* UPaLiO$_6$ (space group P3$_1$12): DFT-r2SCAN magnetic moment per atom 0.00 μB per atom
* Ba$_2$CuMnP$_4$O$_{14}$ (space group P1): r2SCAN+U magnetic moment per atom 0.00 μB per atom
* NiCoS2 (space group P-4m2): rVV10+SOC magnetic moment per atom 0.01 μB per atom
* BiThTe (space group P4/nmm): DFT-r2SCAN magnetic moment per atom 0.00 μB per atom
* Ni$_2$FeV (space group P4/mmm), (001) biaxial strain, ε = -0.5%: rev-vdW-DF2 (remark: doubtful) magnetic moment per atom 0.22 μB per atom
* Ag8Cd4Sn3ReSe12S4 (space group Cm, no. 8): r2SCAN+rVV10 magnetic moment per atom 0.00 μB per atom
* Co$_{10}$Mn$_4$VSi$_5$ (space group R$\bar{3}$m): DFT-r2SCAN magnetic moment per atom 1.15 μB per atom
* La$_3$Sb$_2$Te (space group Immm): r2SCAN+rVV10 magnetic moment per atom 0.00 μB per atom
* Mo$_3$ZrS$_5$Te$_3$ (space group P3m1): rev-vdW-DF2 magnetic moment per atom 0.03 μB per atom
* ZnAg$_2$La$_3$ (space group P4/mmm): DFT-r2SCAN magnetic moment per atom 0.00 μB per atom
* Co$_3$Ca$_2$O$_8$ (space group P$\bar{1}$): r2SCAN+U magnetic moment per atom 0.08 μB per atom
* quaternary Heusler AlNiCoMn: DFT-r2SCAN magnetic moment per atom 1.25 μB per atom; vs measured: AlNiCoMn (alloy, Pm-3m): saturation moment per atom = 1.17 μB (0 K, VSM at 1.5 T)
* La4Zn (space group I4/mmm): DFT-r2SCAN magnetic moment per atom 0.21 μB per atom
* NiFeSe (space group P$\bar{3}$m1): HSE06+D3(BJ) magnetic moment per atom 1.33 μB per atom
* V$_2$HfS$_4$Se$_2$ (space group P$\bar{3}$m1), cell parameters taken from HfZr$_2$S$_4$Se$_2$: DFT (LDA) magnetic moment per atom 0.25 μB per atom
* ordered Mg$_{0.2}$Hg$_{0.8}$S (space group I$\bar{4}$m2): r2SCAN+rVV10 magnetic moment per atom 0.00 μB per atom